{"formula": "Ba2CaTeO6", "sg": "Fm-3m", "xc": "DFT (r2SCAN)", "distance to the next valence band [eV]": 0.00}
{"formula": "RbCoPu2S4", "sg": "Cmcm, #63", "xc": "DFT (r2SCAN)", "mean Bader charge (Rb) [e]": 0.81, "mean Bader charge (Co) [e]": 0.64, "mean Bader charge (Pu) [e]": 1.76, "mean Bader charge (S) [e]": -1.24}
{"formula": "La2Ir3Al9", "sg": "C2/c, #15", "xc": "DFT (r2SCAN)", "mean Bader basin volume (La) [Å³]": 20.9, "mean Bader basin volume (Ir) [Å³]": 37.5, "mean Bader basin volume (Al) [Å³]": 10.0}
{"formula": "Cr3NiSb4", "sg": "P-3m1", "xc": "DFT (r2SCAN)", "electrons per atom (filled shells, Cr 3d)": 5.0, "band centre from the Fermi level (filled shells, Cr 3d) [eV]": -2.32, "electrons per atom (filled shells, Ni 3d)": 8.8, "band centre from the Fermi level (filled shells, Ni 3d) [eV]": -2.53, "electrons per atom (filled shells, Sb 5s)": 1.6, "band centre from the Fermi level (filled shells, Sb 5s) [eV]": -9.85}
{"formula": "Ba2GaSiP", "sg": "P21/m", "xc": "DFT (r2SCAN)", "r2SCAN gap without the coupling [eV]": 0.14}
{"formula": "CaCd3O4", "sg": "Pm-3m", "xc": "hybrid DFT (HSE06)", "remark": "without LO-TO splitting", "highest zone-center phonon frequency [cm⁻¹]": 403}
{"formula": "Ti2GeC MAX phase", "sg": "P63/mmc, #194", "xc": "DFT (r2SCAN)", "rms displacement along one axis at 298 K (Ti) [Å]": 0.057, "rms displacement along one axis at 298 K (Ge) [Å]": 0.087, "rms displacement along one axis at 298 K (C) [Å]": 0.062}
{"formula": "In2SbAs", "sg": "P-4m2", "case": "at 300 K", "xc": "r2SCAN+rVV10", "median free path (heat carriers) [nm]": 220, "median speed (heat carriers) [km/s]": 2.0, "median lifetime (heat carriers) [ps]": 100}
{"formula": "Dy2Fe5B4", "sg": "Fmmm, #69", "xc": "DFT (r2SCAN)", "shear modulus [GPa]": 91, "Young's modulus [GPa]": 231}
{"formula": "Ag2Al2Te3Se", "sg": "C2, #5", "case": "mobile holes (h⁺)", "xc": "HSE06+SOC", "Seebeck coefficient at 900 K (doping 1e+18 per cm³) [μV/K]": 658, "Seebeck coefficient at 900 K (doping 1e+19 per cm³) [μV/K]": 461, "Seebeck coefficient at 900 K (doping 1e+20 per cm³) [μV/K]": 276, "Seebeck coefficient at 900 K (doping 1e+21 per cm³) [μV/K]": 123}
{"formula": "Y on a GaN(0001) substrate", "xc": "r2SCAN with HSE06 band edges", "remark": "this method failed its lab check", "electron barrier [eV]": 0.81, "hole barrier [eV]": 2.34}
{"formula": "SmAlO3 (samarium orthoaluminate)", "sg": "Pnma, #62", "xc": "r2SCAN+D4", "elastic constant C33 [GPa]": 414, "elastic constant C44 [GPa]": 153, "elastic constant C66 [GPa]": 151}
{"formula": "Hf3VGa2N2", "sg": "P3m1, #156", "xc": "DFT (r2SCAN)", "calculated band gap with spin-orbit coupling [eV]": 0.00}
{"formula": "Sc4MgRu2Ga", "sg": "R-3m", "xc": "DFT (r2SCAN)", "colour CIELAB (L*)": 76, "colour CIELAB (a*)": -7, "colour CIELAB (b*)": 5, "colour CIELAB (C*)": 8}
{"formula": "wurtzite boron monophosphide", "case": "ε_biax = +2.25% in the (11-20) plane", "xc": "DFT (LDA)", "calculated smallest direct gap [eV]": 2.446, "experiment": "BP (F-43m): smallest direct gap 4.25 eV (film, photo- and electroreflectance)"}
{"formula": "Tb2Ru3Ge5", "sg": "Ibam", "xc": "DFT (r2SCAN)", "nearest neighbours (Ru–Ge) [Å]": 2.41, "nearest neighbours (Tb–Ge) [Å]": 2.98}
{"formula": "EuMo2Ge2N", "sg": "P4/mmm, #123", "xc": "DFT (r2SCAN)", "volume [Å³ per atom]": 16.5}
{"formula": "Pb3O(BO3)F", "sg": "Pbcm, #57", "xc": "r2SCAN+rVV10 shifted to the HSE06 gap", "refractive index at 589 nm (along a)": 2.23, "refractive index at 589 nm (along b)": 2.18, "refractive index at 589 nm (along c)": 2.25}
{"formula": "Nb2TaVC2", "sg": "Cm, #8", "xc": "PET-OMat-S (machine-learned potential)", "remark": "without LO-TO splitting", "highest zone-center phonon frequency [cm⁻¹]": 695}
{"formula": "CaVSeO6", "sg": "P-31c, #163", "xc": "DFT (r2SCAN)", "energy above hull [meV/atom]": 140, "cohesive energy [eV/atom]": 4.93, "density [g/cm³]": 4.15}
{"formula": "Fe2Ni", "sg": "I4/mmm, #139", "case": "(110) facet", "xc": "DFT (r2SCAN)", "work function [eV]": 4.71}
{"formula": "RhCuB", "sg": "Fdd2", "xc": "DFT (r2SCAN)", "field gradient Vzz (B) [×10²¹ V/m²]": -0.90, "field gradient's asymmetry (B)": 0.78, "quadrupole coupling size (B) [MHz]": 0.881, "highest NQR line (B) [MHz]": 0.483}
{"formula": "Sr2CuAgP2", "sg": "P-6m2, #187", "xc": "DFT (r2SCAN)", "quadrupole coupling size (Cu) [MHz]": 53.0, "highest NQR line (Cu) [MHz]": 26.5, "field gradient Vzz (Ag) [×10²¹ V/m²]": 26.8, "field gradient's asymmetry (Ag)": 0.00}
{"formula": "La2Pd3Si", "sg": "Pmm2, #25", "xc": "DFT (r2SCAN)", "bulk modulus [GPa]": 89}